According to HSE06, zinc antimonate (ZnSb₂O₆) in P4₂/mnm, #136 has a calculated VBM–CBM gap of 2.85 eV. Experimentally, it has an optical gap of 3.38 eV (the weak onset of a forbidden direct transition, at an unstated temperature, from a Tauc plot, on a single crystal).
At the WC level, normal spinel magnesium aluminium oxide (pressurized to 1.5 GPa) shows a calculated VBM–CBM gap of 5.30 eV.
According to r2SCAN+rVV10, Bi₃GaSe₆ in I4₁/amd, #141 has a density of 6.59 g/cc, an E_compound − E_competing phases of 74 meV per atom and a cohesive energy of 3.12 eV atom⁻¹.
According to r2SCAN, Zr₃BeSi₃ in Imm2, #44 has a magnetic moment of 0.00 Bohr magnetons per atom.
At the SCAN level, a sheet of NbSeTe (two layers, parallel, Se over a hollow) shows a near-Fermi-level density of states (DOS, window half-width ≈ 0.2 eV) of 0.910 states/eV per atom.
At the PBEsol level, ZrGa₂ in Cmmm, #65 shows a phonon contribution to the resistivity at T = 300 K along the best-conducting axis of 16.26 μΩ-cm, a ρ_max/ρ_min over crystal directions of 1.78, a phonon-limited electrical resistivity at 77 K from the Ziman formula of 3.03 μΩ-cm, a phonon-limited temperature coefficient of resistivity α (300 K) of 0.363 % per K, a Drude scattering time τ at 300 K of 14.6 fs and a DFT-PBEsol intraband plasma frequency of 4.12 eV.
According to rev-vdW-DF2, moschelite (HgI) in I4/mmm has a softest optical mode frequency at q = 0 (negative if unstable) of 26.38 cm-1.
According to r2SCAN, BaLa₂PtO₅ in P4/mbm, #127 has a calculated VBM–CBM gap of 2.71 eV.
According to r2SCAN, Ta₂Co₂NiGe in Cmcm, #63 has a density of 12.99 g/cc, a cohesive energy of 5.92 eV atom⁻¹ and a D(EF) of 0.873 per eV per atom.
According to HSE06, Rb₂FeF₆ in I4/mmm, #139 has a volume of 17.7 Å3/atom.
According to r2SCAN, NbPdP₈ in P3̄1c, #163 has a G of 92 GPa and an elastic modulus (E) of 221 GPa.
According to r2SCAN, diiron triselenide (Fe₂Se₃) in Cmcm, #63 has an enthalpy of formation of -0.31 eV atom⁻¹.
According to VASP (PBEsol), ZnTe–CdTe alloy (5% CdTe) doped with P to 10^19.3 cm⁻³ and grown at 1000 °C at anion share 0.4 (remark: in holes, at the solubility limit) has a log10 of the doping limit per cubic centimeter of 20.19.
According to r2SCAN+rVV10, Li₂Ge₃ON₄ in P2₁, #4 has a calculated EP at the smallest direct gap of 3.05 eV.
At the GW (G0W0@LDA) level, YScInN₃ in P3m1, #156 shows a calculated lowest direct bandgap of 3.055 eV.
At the r2SCAN level, Ga2Se5 in P21 shows a smallest direct gap of the r2SCAN band structure underlying the model of 1.66 eV.
At the PBEsol level, KAgCdTe₂ in I4̄m2, #119 shows a magnetic moment of 0.00 Bohr magnetons per atom.
According to r2SCAN, Li in Im-3m (-0.8% biaxial strain in the (001) plane) has a volume of 21.1 Å3/atom. Experimentally, unstrained Li (Im-3m) has a volume of 21.61 Å³/atom (293 K, diffraction).
At the r2SCAN level, MnFeScTe3 in P-6c2 shows a maximum local magnetic moment of 4.37 Bohr magnetons, a Js of 0.00 T, a modulus of the electron spin polarization P(EF) of 0.0 % and a ferromagnetic stabilization energy relative to the lowest competing magnetic order of -62 meV per magnetic atom.
At the r2SCAN level, perovskite CaNiH₃ shows an unscreened plasma frequency ωp from the r²SCAN functional of 5.23 eV, an electrical resistivity of a square nanowire 8 nm wide at 300 K (r2SCAN) of 5.9 μΩ-cm, a phonon-limited resistivity at 77 K from the Ziman formula (r2SCAN) of 0.13 μΩ-cm, a phonon-limited temperature coefficient of resistivity α (300 K) of 0.80 % per K, a τ_Drude (300 K, r2SCAN) of 67.9 fs and a r2SCAN electrical resistivity anisotropy ratio (max/min) of 1.
According to GLLB-SC, SrHgO₂ in R3̄m, #166 (same cell size and shape as BaHgO₂) has a calculated lowest direct bandgap of 4.964 eV.
According to r2SCAN, Cs3LaF6 in R-3 (remark: without LO-TO splitting) has a highest-frequency Γ mode without LO–TO splitting of 426 cm-1.
At the PBEsol level, β-PdCu (pressurized to 5 GPa) (remark: doubtful) shows a near-Fermi-level density of states (DOS, window half-width ≈ 0.2 eV) of 0.679 states/eV per atom.
According to r2SCAN, Cs₃In₄Ga₅ in I4̄m2, #119 has an enthalpy of formation of -0.24 eV atom⁻¹.